First-principles data

formula, space group, case, theory, remark, calculated direct band gap [eV], experimental value
ScSnIO6, P312, -1.2% biaxial strain in the (0001) plane, GLLB-SC, -, 1.988, -
Ca2Nb2O7, Cmc2_1, -, hybrid DFT (HSE06), -, 4.775, -
GeC, R3m, -, r²SCAN+rVV10, -, 3.650, -
Pb3Sn2S2Se3 (11-20) surface, R3m, 8.4 Å film, hybrid DFT (HSE06), "doubtful: the cells may differ in a second way, such as a distortion that only some of them made, so their differences needn't come from the stated change", 1.597, -
Lu2Si2O7, Fd-3m, -, DD-RSH-CAM, -, 9.003, "Lu2Si2O7 (C2/m): optical gap = 7.15 eV (10 K, exciton peak in synchrotron VUV luminescence excitation)"
CsMg4SbAs2, P4/mmm, -, CAM-B3LYP, -, 4.223, -
MgNa2SnS4, P-42m, -, hybrid DFT (HSE06), -, 2.825, -
CdAl4As4Se, R3m, on the lattice of CdAl4As4S, hybrid DFT (HSE06), -, 2.591, -
Ge3Cl4Br2, P-3m1, on the lattice of Sn3Cl4Br2, HSEsol, -, 3.359, -
Cu2SiS2Te, Imm2, -, GW (G₀W₀@HSE06), -, 1.794, -
Mg2CdHgSe4, Pm, -, DD-RSH-CAM, -, 2.302, -
Li4CaSb2 (11-20) surface, R-3m, 9.3 Å film, TASK, -, 2.036, -
Ag2Pb2S3, C2/m, on the lattice of Na2Pb2S3, hybrid DFT (HSE06), -, 1.623, -
ScGaAl2N4, Cm, -2% uniaxial strain along [001], DD-RSH-CAM, -, 5.130, -
KSbF6, R-3, on the lattice of KUF6, BLYP+U, doubtful, 4.463, -
Al6PAs2Sb3, P3m1, -, hybrid DFT (HSE06), -, 0.985, -
NbOCl2Br, C2/m, at 2 GPa, DFT (LDA), -, 2.103, -
CuSbTe (1 0 0) surface, Pnma, 12.8 Å film, hybrid DFT (HSE06), -, 0.764, -
RbSnAs, R3m, on the lattice of KSnAs, PBEsol0, -, 1.483, -
InS, Pnnm, -, DD-r²SCANH, -, 2.719, "smallest direct gap = 2.58 eV (orthorhombic, single crystal, 10 K, optical absorption)"
InGa2P3, Pmm2, on the lattice of InGa2As3, AM05, -, 0.499, -
CH4N2S, P2_12_12, at 0.5 GPa, HSE06+D3, -, 4.902, -
Pb2GeTe3, Immm, -, MS2, -, 0.591, -
Ir4As4TeSe3, R3, -, hybrid DFT (HSE06), -, 2.325, -